{"compound": "W2Tl2O7", "space_group": "Amm2", "method": "r2SCAN, of the electrons alone, at long wavelengths", "birefringence": 0.089, "optical refractive index": 2.320}
{"compound": "NaGaCl4", "space_group": "I-4", "method": "r2SCAN, of the electrons alone, at long wavelengths", "birefringence": 0.003, "optical refractive index": 1.575}
{"compound": "HgK6Te4", "space_group": "P6_3mc", "method": "r2SCAN, of the electrons alone, at long wavelengths", "birefringence": 0.056, "optical refractive index": 2.058}
{"compound": "SnNaAs", "space_group": "P6_3mc", "method": "r2SCAN, of the electrons alone, at long wavelengths", "birefringence": 0.613, "optical refractive index": 3.190}
{"compound": "Sc3AsO6", "space_group": "P-3", "method": "r2SCAN, of the electrons alone, at long wavelengths", "birefringence": 0.148, "optical refractive index": 2.029}
{"compound": "K2PdSb2", "space_group": "Cmcm", "method": "r2SCAN, of the electrons alone, at long wavelengths", "birefringence": 0.484, "optical refractive index": 3.138}
{"compound": "Zn2CaP2", "space_group": "P-3m1", "method": "HSE06+D3, of the electrons alone, at long wavelengths", "birefringence": 0.028, "optical refractive index": 3.005}
{"compound": "niobium dioxychloride", "space_group": "Ama2", "method": "r2SCAN, of the electrons alone, at long wavelengths", "birefringence": 0.109, "optical refractive index": 2.032}
{"compound": "lead(II) squarate", "space_group": "C2/m", "method": "r2SCAN, of the electrons alone", "birefringence": 0.796, "optical refractive index": 1.992}
{"compound": "Li4TeO5", "space_group": "P-1", "method": "HSE06, of the electrons alone, at long wavelengths", "birefringence": 0.074, "optical refractive index": 1.757}
{"compound": "CdMgSi2As4", "space_group": "I-4", "method": "r2SCAN, of the electrons alone, at long wavelengths", "birefringence": 0.008, "optical refractive index": 3.150}
{"compound": "montroydite (mercury monoxide)", "space_group": "Pnma", "observed": "size of the birefringence 0.28 (montroydite, at 671 nm, greatest minus least index, Li light), refractive index 2.37 (yellow)", "method": "r2SCAN, of the electrons alone", "birefringence": 0.448, "optical refractive index": 2.357}
{"compound": "GeBrCl", "space_group": "Pnma", "method": "r2SCAN, of the electrons alone, at long wavelengths", "birefringence": 0.280, "optical refractive index": 2.156}
{"compound": "BaSCNCl", "space_group": "P2_1/m", "method": "HSE06, of the electrons alone, at long wavelengths", "birefringence": 0.284, "optical refractive index": 1.765}
{"compound": "Rb7NbAs4", "space_group": "Pmn21", "method": "r2SCAN, of the electrons alone, at long wavelengths", "birefringence": 0.031, "optical refractive index": 2.327}
{"compound": "ThCuTlTe3", "space_group": "Cmcm", "method": "r2SCAN, of the electrons alone, at long wavelengths", "birefringence": 0.299, "optical refractive index": 3.106}
{"compound": "Sc2SrSe4", "space_group": "P2/m", "method": "r2SCAN, of the electrons alone, at long wavelengths", "birefringence": 0.424, "optical refractive index": 2.551}
{"compound": "Rb2Cl4O4", "space_group": "I-42m", "method": "HSE06, of the electrons alone, at long wavelengths", "birefringence": 0.323, "optical refractive index": 1.524}
{"compound": "MgBaHF3", "space_group": "Cmc2_1", "method": "r2SCAN, of the electrons alone, at long wavelengths", "birefringence": 0.040, "optical refractive index": 1.594}
{"compound": "CuC4N3", "space_group": "P1", "method": "r2SCAN, of the electrons alone", "birefringence": 0.781, "optical refractive index": 1.996}
{"compound": "zircon-type scandium(III) phosphate", "space_group": "I4_1/amd", "method": "r2SCAN, of the electrons alone, at long wavelengths", "birefringence": 0.123, "optical refractive index": 1.885}
{"compound": "Al2MgTe4", "space_group": "Fd-3m", "method": "r2SCAN, of the electrons alone, at long wavelengths", "birefringence": 0.000, "optical refractive index": 2.847}
{"compound": "BiSrO2Br", "space_group": "Cmcm", "method": "HSE06, of the electrons alone, at long wavelengths", "birefringence": 0.145, "optical refractive index": 1.980}
{"compound": "cadmium(II) telluride", "observed": "refractive index 2.7 (mid-IR optics)", "method": "r2SCAN, of the electrons alone, at long wavelengths", "birefringence": 0.000, "optical refractive index": 2.740}
{"compound": "ordered TlI0.5Br0.5", "space_group": "Fm-3m", "observed": "TlI0.5Br0.5 (phase not stated): refractive index 2.567 (at 589 nm)", "method": "r2SCAN, of the electrons alone", "birefringence": 0.000, "optical refractive index": 2.469}
{"compound": "thallium indium sulfide-II", "observed": "TlInS2 (C2/c): refractive index 2.58 (at 1100 nm, in the basal plane, 300 K, reflection and transmission)", "method": "r2SCAN, of the electrons alone, at long wavelengths", "birefringence": 0.391, "optical refractive index": 2.981}
{"compound": "SbBr3", "space_group": "R-3", "observed": "SbBr3 (phase not stated): size of the birefringence 0.05 (at 589 nm), refractive index 1.74 (at 589 nm, anisotropic crystal)", "method": "r2SCAN, of the electrons alone, at long wavelengths", "birefringence": 0.237, "optical refractive index": 2.091}
{"compound": "ZnNa6S4", "space_group": "P6_3mc", "method": "r2SCAN, of the electrons alone, at long wavelengths", "birefringence": 0.016, "optical refractive index": 1.903}
{"compound": "ThNa2P2", "space_group": "P-3m1", "method": "r2SCAN, of the electrons alone, at long wavelengths", "birefringence": 0.579, "optical refractive index": 2.850}
{"compound": "Be4NaP3", "space_group": "P-3m1", "method": "r2SCAN, of the electrons alone, at long wavelengths", "birefringence": 0.312, "optical refractive index": 2.786}
{"compound": "NbO2I", "space_group": "Pnma", "method": "r2SCAN, of the electrons alone", "birefringence": 0.249, "optical refractive index": 2.479}
{"compound": "yttrium selenide fluoride", "space_group": "Cmcm", "method": "r2SCAN, of the electrons alone", "birefringence": 0.391, "optical refractive index": 2.277}